Computed values

r2SCAN, quasi-harmonic to first order, at constant pressure, with the electrons' part, if any gives FeN (iron mononitride) in F$\bar{4}$3m a heat capacity at constant pressure at 300 K (r2SCAN) of 37.8 J/(mol K).
In the lab, WS2 (P63/mmc) shows a heat capacity of 63.84 J/(mol K) (298.15 K, evaluated compilation). r2SCAN+rVV10, quasi-harmonic to first order, at constant pressure, with the electrons' part, if any gives 2H-tungsten disulfide (WS2) a heat capacity at constant pressure at 300 K (r2SCAN) of 63.3 J/(mol K).
r2SCAN, quasi-harmonic to first order, at constant pressure, with the electrons' part, if any gives half-Heusler FeTeTi a heat capacity at constant pressure at 300 K (r2SCAN) of 68.7 J/(mol K).
r2SCAN, quasi-harmonic to first order, at constant pressure, with the electrons' part, if any predicts that FeCoSi2 in P21 has a heat capacity at constant pressure at 300 K (r2SCAN) of 85.2 J/(mol K).
Experiment gives Al2O5Si (Pnma) a heat capacity of 122.2 J/(mol K) (sillimanite, 298 K). r2SCAN, quasi-harmonic to first order, at constant pressure, with the electrons' part, if any gives sillimanite (Al$_{2}$O$_{5}$Si) a heat capacity at constant pressure at 300 K (r2SCAN) of 124.0 J/(mol K).
In the lab, Cu3SbSe4 (I-42m) shows a heat capacity of 201 J/(mol K) (298 K). r2SCAN, quasi-harmonic to first order, at constant pressure, with the electrons' part, if any predicts that Cu3SbSe4 in I-42m has a heat capacity at constant pressure at 300 K (r2SCAN) of 196.0 J/(mol K).
r2SCAN, quasi-harmonic to first order, at constant pressure, with the electrons' part, if any predicts that MgCo$_{2}$O$_{4}$ (magnesium cobaltite) in R3m has a heat capacity at constant pressure at 300 K (r2SCAN) of 128.1 J/(mol K).
r2SCAN, quasi-harmonic to first order, at constant pressure, with the electrons' part, if any predicts that Al$_{3}$Ca$_{2}$O$_{6}$ in I$\bar{4}$3m has a heat capacity at constant pressure at 300 K (r2SCAN) of 192 J/(mol K).
r2SCAN, quasi-harmonic to first order, at constant pressure, with the electrons' part, if any predicts that TbNbO$_{4}$ (terbium niobate) in P2/c has a heat capacity at constant pressure at 300 K (r2SCAN) of 115.2 J/(mol K).
In the lab, VB2 (P6/mmm) shows a heat capacity of 48.6 J/(mol K) (hexagonal). r2SCAN, quasi-harmonic to first order, at constant pressure, with the electrons' part, if any predicts that hexagonal vanadium diboride (VB2) has a heat capacity at constant pressure at 300 K (r2SCAN) of 46.2 J/(mol K).
r2SCAN, quasi-harmonic to first order, at constant pressure, with the electrons' part, if any predicts that InCo2Nd2 in Cmmm, #65 has a heat capacity at constant pressure at 300 K (r2SCAN) of 124.0 J/(mol K).
r2SCAN, quasi-harmonic to first order, at constant pressure, with the electrons' part, if any predicts that Ag$_{2}$F$_{4}$Li$_{3}$ in P3m1 has a heat capacity at constant pressure at 300 K (r2SCAN) of 193.5 J/(mol K).